First-principles data

When hexagonal Fe₇C₃ is calculated with DFT-r2SCAN, the G is 97.7 GPa, the modulus of elasticity is 259 GPa, the Poisson's ratio (μ) is 0.32, the volumetric mass density is 7.77 g/cm^3, the modulus of hydrostatic compression is 244 GPa and the A^U is 0.06. Experimentally, it has a density of 7.61 g/cm³ (hexagonal, 300 K) and a bulk modulus of 186 GPa (hexagonal, ferromagnetic, 300 K, powder XRD in diamond-anvil cell).
We ran r²SCAN+rVV10 on melt-quenched amorphous hafnium aluminum oxide (Al/(Hf+Al) = 0.43) (remark: a learned potential made the glass) and found that its gravimetric density is 7.380 g/cm^3, its modulus of elasticity is 155.003 GPa, its average cation CN is 5.748, its bond length (mean) is 2.003 Å and its formation energy per atom is -3.531 eV/atom.
We ran DFT-r2SCAN on a (100)-oriented Ni₂Fe₄Y₉ surface in P1̄ and found that its surface energy σ is 1.13 J/m^2.
We ran r²SCAN+U on RhNiLiO₄ in Imma and found that its magnetic moment is 0.00 μB/atom.